H
Electron affinity: 73 kJ/mol

He
Electron affinity: no stable anion